Compound & Symmetry & Case & Functional & Remark & Result & measured \\
\hline
tricopper silicide (Cu3Si) & I4/mmm & - & r2SCAN & - & constant-volume heat capacity at 50 K 21.2 J/(mol K); constant-volume heat capacity at 100 K 57.2 J/(mol K); constant-volume heat capacity at 200 K 85.2 J/(mol K); constant-volume heat capacity at 298 K 92.8 J/(mol K); constant-volume heat capacity at 600 K 98.0 J/(mol K); constant-volume heat capacity at 1000 K 99.2 J/(mol K) & - \\
monoclinic aluminium niobate (AlNbO4) & C2/m & - & PET-OMAD-S (machine-learned potential) & - & lowest optical-branch frequency at the BZ center (negative for an imaginary mode) 118.9 cm^-1; coefficient of linear expansion at 300 K averaged over the three principal axes 3.635 ppm/°C; Grüneisen γ(300 K) 0.778; heat capacity at 300 K under constant pressure 106.86 J/(mol K); entropy S at T = 298.15 K 92.16 J/(mol K) & heat capacity 98.88 J/(mol K) (polycrystal, 273 K, DSC) \\
CaGa$_4$Al & P6/mmm & - & r2SCAN & - & hull distance 103 meV atom⁻¹; crystal binding energy relative to isolated atoms 3.09 eV/atom; density of states at the Fermi level 0.35 per eV per atom; γ$_{band}$ 4.86 mJ/(mol K²); density ρ 5.03 g/cm3 & - \\
HfV$_2$PtS$_8$ & C2/m & constrained to the HfSn$_2$PtS$_8$ lattice & PBEsol+DMFT & - & Sommerfeld coefficient 56.30 mJ/(mol K²) & - \\
Sc$_2$CoNiAl$_4$ & Amm2 & - & r2SCAN & - & hull distance 12 meV atom⁻¹; crystal binding energy relative to isolated atoms 4.57 eV/atom; density of states at the Fermi level 0.59 per eV per atom; γ$_{band}$ 11.04 mJ/(mol K²); density ρ 4.16 g/cm3 & - \\
MoPt$_{12}$Ga$_3$ & P4/mmm & - & r2SCAN & - & hull distance 17 meV atom⁻¹; crystal binding energy relative to isolated atoms 5.57 eV/atom; density of states at the Fermi level 0.53 per eV per atom; γ$_{band}$ 19.8 mJ/(mol K²); density ρ 18.25 g/cm3; E$_{form}$ (SOC) -0.397 eV/atom & - \\
BaRh3Zn2 & P6/mmm & - & PBEsol+DMFT & - & Sommerfeld coefficient 11.994 mJ/(mol K²) & - \\
Co$_7$Al & Fm$\bar{3}$m & - & r2SCAN & - & hull distance 69 meV atom⁻¹; crystal binding energy relative to isolated atoms 4.65 eV/atom; density of states at the Fermi level 0.72 per eV per atom; γ$_{band}$ 13.60 mJ/(mol K²); density ρ 8.21 g/cm3 & - \\
Pd$_3$In$_7$:Zn (6 Zn_In per 14 In sites) & - & - & r2SCAN & it fails the test of stability & volume change relative to the constituent elements -0.35 %; energy of formation ΔE$_f$ -0.3218 eV/atom; energy above competing phases 0.0984 eV/atom & - \\
HfVTe4 & P-3m1 & 1 + 1 superlattice & PBEsol+DMFT & - & Sommerfeld coefficient 32.250 mJ/(mol K²) & - \\
Hf$_2$ZrMoSi$_2$ & Fmm2 & - & PBEsol+DMFT & - & Sommerfeld coefficient 9.498 mJ/(mol K²) & - \\
Tl$_2$USbTe$_4$ & P2/m & - & r²SCAN+rVV10 & - & hull distance 36 meV atom⁻¹; crystal binding energy relative to isolated atoms 3.47 eV/atom; density of states at the Fermi level 0.06 per eV per atom; γ$_{band}$ 1.04 mJ/(mol K²); density ρ 7.61 g/cm3; E$_{form}$ (SOC) -0.479 eV/atom & - \\
RhPtAl$_2$ & P4/mmm & - & PBEsol+DMFT & - & Sommerfeld coefficient 2.408 mJ/(mol K²) & - \\
MoNi$_3$Si$_5$ & P3m1 & - & PBEsol+DMFT & - & Sommerfeld coefficient 9.756 mJ/(mol K²) & - \\
Mg$_2$NiAg & Fm$\bar{3}$m & constrained to the Mg$_2$PtAg lattice & PBEsol+DMFT & - & Sommerfeld coefficient 4.936 mJ/(mol K²) & - \\
Sc$_3$Rh$_2$Pt & P4/mmm & - & PBEsol+DMFT & - & Sommerfeld coefficient 8.496 mJ/(mol K²) & - \\
Mg2ZnAs2 & P3m1 & element: Mg & r²SCAN+rVV10, harmonic & - & ratio of upper to lower edge energy of the lowest-energy phonon gap with the r2SCAN meta-GGA (taken as 1 if gapless) 1.07; zero-point energy (r2SCAN) 31.8 meV atom⁻¹; S$_{vib}$(298 K, r2SCAN) 166.5 J/(mol K); Mg phonon band center from r2SCAN 214 cm^-1; Mg-sublattice mean force constant at the r2SCAN level 75 N/m; square root of the one-axis MSD of magnesium atoms at 0 K calculated with the r²SCAN functional 0.0628 Å & - \\
Ba2MgPd3As4 & P-4m2 & - & r2SCAN & - & hull distance 33 meV atom⁻¹; crystal binding energy relative to isolated atoms 3.85 eV/atom; density of states at the Fermi level 0.33 per eV per atom; γ$_{band}$ 7.8 mJ/(mol K²); density ρ 7.00 g/cm3 & - \\
RuP$_3$ & P$\bar{1}$ & (001) surface plane, t$_{film}$ = 18.1 Å & PBEsol+DMFT & - & Sommerfeld coefficient 1.768 mJ/(mol K²) & - \\
LaBiTh$_2$O$_4$ & P4/nmm & - & r²SCAN, harmonic, at constant volume & - & r2SCAN harmonic phonon heat capacity at 298 K 173.6 J/(mol K) & - \\
NbTiPt6 & P4/mmm & - & PBEsol+DMFT & - & Sommerfeld coefficient 23.664 mJ/(mol K²) & - \\
Cr3Si-type Nb$_3$Sb & - & - & r2SCAN & - & hull distance 0.0 meV atom⁻¹; crystal binding energy relative to isolated atoms 5.82 eV/atom; density of states at the Fermi level 0.33 per eV per atom; γ$_{band}$ 3.12 mJ/(mol K²); density ρ 9.03 g/cm3; E$_{form}$ (SOC) -0.363 eV/atom & Sommerfeld coefficient 4.4 mJ/(mol K²) (A15, heat capacity), density 8.83 g/cm³ (β-W) \\
TmH2 & Fm-3m & - & r2SCAN & - & hull distance 0.0 meV atom⁻¹; density of states at the Fermi level 0.19 per eV per atom; γ$_{band}$ 1.35 mJ/(mol K²); density ρ 8.77 g/cm3 & density 8.61 g/cm³ (fluorite) \\
Ba3AlO5 & I4/mcm & - & r2SCAN & - & hull distance 55 meV atom⁻¹; crystal binding energy relative to isolated atoms 5.50 eV/atom; density of states at the Fermi level 0.51 per eV per atom; γ$_{band}$ 10.80 mJ/(mol K²); density ρ 5.65 g/cm3 & - \\